Computed values

Within r²SCAN+rVV10, LiSrPo3 (#129) is found to have a theoretical band gap of 0.00 eV.

Within MACE-MPA-0 (machine-learned potential), ScGaAl2N4 (#111) (+3.6% biaxial strain parallel to (001), zero out-of-plane strain) is found to have a lowest optical phonon at the zone centre (negative if imaginary) of 183.9 cm⁻¹.

ZrCl (#166) was studied in DFT-PBE, where its formation energy equals -1.33 eV/atom. When it is measured, the formation enthalpy is -63 kcal/mol (single crystal, 298.15 K).

Within rev-vdW-DF2, ZrHfPtSe6 (#146) is found to have a theoretical smallest direct gap of 0.888 eV.

Within DFT-PBEsol, RuO2 (#136) (-1% uniaxial deformation along [001]) is found to have a resistivity times mean free path, ρλ (along c) of 10.87 10⁻¹⁶ Ω m², an energy relative to the unstrained cell of 1.339 meV/atom and a uniaxial stress, positive in tension of -4.001 GPa.

The (10-10) surface of ScGaN2 (R-3m) (4.5 Å film) was studied in DFT (r2SCAN), where its surface electron affinity equals 2.79 eV.

Li3Cu2P2 (#115) (wavelength: 633, thickness: 10) was studied in DFT-PBEsol, where its contrast of the reflectance between polarisations at 633 nm equals 1 points and its redness a* less yellowness b* equals 22.

Within DFT (r2SCAN), RbZn4AsP2 (#166) is found to have a density of 4.72 g/cm³, an energy above competing phases of 9 meV/atom and a cohesive energy of 2.43 eV/atom.

Within HSE06@PBE, zinc-blende AlP (F-43m) (+2.4% biaxial strain in the (001) plane) is found to have a theoretical band gap of 2.03 eV. Experimentally, unstrained AlP (F-43m) has a band gap of 2.45 eV (300 K, indirect absorption edge).

Within DFT-PBEsol, kotulskite (PdTe) (-1.2% uniaxial deformation along [0001]) is found to have a mean transverse strain of 0.386 %.

Within DFT-PBEsol, LiMg3In2 (#123) is found to have a resistivity at 300 K of 7.4 μΩ cm.

Within DFT-PBEsol, In4P3Sb (P-43m) (remark: without LO-TO splitting) is found to have a highest zone-center phonon of 296 cm-1.

RuRhAs2 (Pmn21) (pair: Rh Ru) was studied in a learned potential, in random cells that it relaxed and DFT didn't, where its ordering energy by a learned potential, in cells that it relaxed and DFT didn't equals -4 meV per atom.

AlB2-type MgB2 (#191) was studied in DFT (r2SCAN), where its resistivity times mean free path, ρλ (in the basal plane) equals 8.548 10⁻¹⁶ Ω m² and its resistivity times mean free path, ρλ (along c) equals 10.99 10⁻¹⁶ Ω m².

Within hybrid DFT (HSE06), Ba2Lu2O5 (#46) is found to have a theoretical band gap of 3.88 eV.

Within r²SCAN+U, α-NaFeO2 (#166) is found to have a density of 4.33 g/cm³. In the lab, NaFeO2 (phase not stated) shows a density of 4.05 g/cm³.

ZrSiO4 (I41/amd) (at 10 GPa) was studied in HSE06@PBE, where its theoretical band gap equals 7.12 eV. Measurements on ZrSiO4 (I41/amd) at ambient pressure find a band gap of 7.1 eV (estimate from synchrotron-excited luminescence spectra).

rutile (TiO2) was studied in DFT-PBEsol, where its mean electronic relative permittivity equals 7.960 and its long-wavelength refractive index (mean over directions) equals 2.821. In experiments on it, the electronic permittivity is 7.37 (rutile, weighted mean over directions) and the refractive index is 2.616 (rutile, at 589 nm, lower of two principal indices).

Within DFT-PBEsol, WPt(110) surface (#123) (film 11.6 angstroms in thickness) is found to have a density of states within about 0.2 eV of the Fermi level of 0.900 states/eV per atom.

Within PET-OMAD-S (machine-learned potential), ε-ZrH2 is found to have a volume of 8.9 Å³/atom. In the lab, it shows a volume of 9.09 Å³/atom (diffraction).

CaSO3 (#11) was studied in DFT-PBE, where its volume equals 13.2 Å³/atom.

Within r²SCAN+rVV10, CsAg (#221) is found to have a volume of 40.9 Å³/atom.

BN (#42) (biaxially strained by +1.5% in the (010) plane) was studied in rev-vdW-DF2, where its lattice constant a equals 2.551 Å, its lattice constant b equals 6.582 Å, its lattice constant c equals 4.412 Å, its density equals 2.225 g/cm³, its mean distance to the nearest neighbour equals 1.472 Å and its shortest distance from B to its first shell of neighbours equals 1.472 Å. Measurements on unstrained BN (cubic (c-BN), F-43m) find a density of 3.49 g/cm³.

Within DFT-PBEsol, NaCO2 (#14) (+0.5% uniaxial deformation along [010]) (remark: doubtful) is found to have a hole mass (harmonic mean over directions) of 5.644 m_e.